At the r2SCAN level, Sc2Ru2Ga [Immm] shows an E_form of -0.5 eV per atom.

According to r2SCAN, Y6Co2In [Immm] has an E_form of -0.2 eV per atom.

According to r2SCAN, Sc2Fe9Al8 [R-3m] has an E_form of -0.3 eV per atom.

According to r²SCAN+U+rVV10, RbMgVI6 [C2] has an E_form of -1.0 eV per atom.

According to r2SCAN, YPd4Ge [Pmma] has an E_form of -0.7 eV per atom.

At the r2SCAN level, CsMgTlTe2 [C2/m] (remark: doubtful: it includes the strain energy of another functional's geometry) shows an E_form of -0.9 eV per atom.

According to SevenNet-l3i5 (machine-learned potential), KDyTe2 [R-3m] has an E_form of -1.4 eV per atom.

According to r²SCAN+rVV10, Na6MnSe4 [P63mc] has an E_form of -1.2 eV per atom.

According to r²SCAN+rVV10, half-Heusler LiMgBi has an E_form of -0.5 eV per atom.

At the r2SCAN level, Dy3Ru4Al12 [P63/mmc] shows an E_form of -0.7 eV per atom.

At the r2SCAN level, Au3GeP7 [P21/m] shows an E_form of -0.1 eV per atom.

According to r²SCAN+rVV10, CsBSe3 [Cc] has an E_form of -0.7 eV per atom.

At the PBEsol level, delta-Y2S3 shows an E_form of -2.1 eV per atom. In experiments on it, the formation enthalpy is -1180 kJ/mol (298 K).

According to MS-B86bl, CaPbCdO2ICl [Cm] has an E_form of -1.4 eV per atom.

At the r²SCAN+rVV10 level, Mg2Cu3Zn [P63/mmc] shows an E_form of -0.2 eV per atom.

At the r2SCAN level, MnCoB [Pmma] shows an E_form of -0.4 eV per atom.

According to r²SCAN+rVV10, GaCrGeS5 [P-1] has an E_form of -0.7 eV per atom.

According to r2SCAN, TaNi4Zn5 [P4/mmm] has an E_form of -0.2 eV per atom.

According to LDA, NbCd3 [Pm-3m] (remark: doubtful: it includes the strain energy of another functional's geometry) has an E_form of 0.1 eV per atom.

According to r2SCAN, Fe2Sb3Te [Pm] has an E_form of 0.0 eV per atom.

At the HSE06 level, ZrRuRhGa [F-43m] shows an E_form of -1.0 eV per atom.

At the r2SCAN level, PrCr4Al8 [I4/mmm] shows an E_form of -0.3 eV per atom.

At the r²SCAN+rVV10 level, Cr7C3 [Pnma] shows an E_form of 0.0 eV per atom. In experiments on Cr7C3 (Pnma), the formation enthalpy is -149.2 kJ/mol (298 K, adiabatic oxygen combustion calorimetry).

According to vdW-DF3-opt2, Zr3WN6 [Cmc21] (remark: doubtful: it includes the strain energy of another functional's geometry) has an E_form of -1.4 eV per atom.

According to PET-MAD-S 1.6 (machine-learned potential), ordered Li0.5Na0.5AgI2 [I-42m] has an E_form of -1.0 eV per atom.

At the r2SCAN level, tolovkite (IrSbS) [P213] shows an E_form of -0.6 eV per atom.

At the LDA level, Hf2RuPdP2 [P-4m2] shows an E_form of -0.8 eV per atom.

At the r2SCAN level, ZrPbO4 [I-4m2] shows an E_form of -2.3 eV per atom.

According to HSE06+D3(BJ), Bi7SbSe12 [Pm] has an E_form of -0.4 eV per atom.

According to r2SCAN, CsSnH2Br [Cm] has an E_form of -0.6 eV per atom.

At the HSE06+D3 level, ZnCl2 [P-3m1] shows an E_form of -1.3 eV per atom. Experiment gives ZnCl2 (phase not stated) a formation enthalpy of -97 kcal/mol.

At the r2SCAN level, HfGe2Si3N8 [R-3m] shows an E_form of -0.7 eV per atom.